{"compound": "Ba(PF₆)F", "space_group": "P1̄", "system": "O incorporated on the F sublattice, 2i site at (0.4, 0.69, 0.25)", "method": "DD-RSH-CAM", "transition level above valence band (+1/0) [eV]": 3.85, "transition level below conduction band (+1/0) [eV]": 8.95, "transition level above valence band (0/-1) [eV]": 6.03, "transition level below conduction band (0/-1) [eV]": 6.77}
{"compound": "CaZrV2O8", "space_group": "I-4m2", "method": "r2SCAN meta-GGA", "mean electron mass [electron masses]": 1.00}
{"compound": "TiSb₂", "space_group": "C2/m", "method": "GGA-PBEsol", "bulk modulus [GPa]": 85, "lab value": "TiSb2 (CuAl2-type, I4/mcm): bulk modulus = 91 GPa (resonant ultrasound spectroscopy)"}
{"compound": "YAgSn2", "space_group": "P4/mmm", "method": "r2SCAN meta-GGA", "states at the Fermi level [per eV per atom]": 0.41}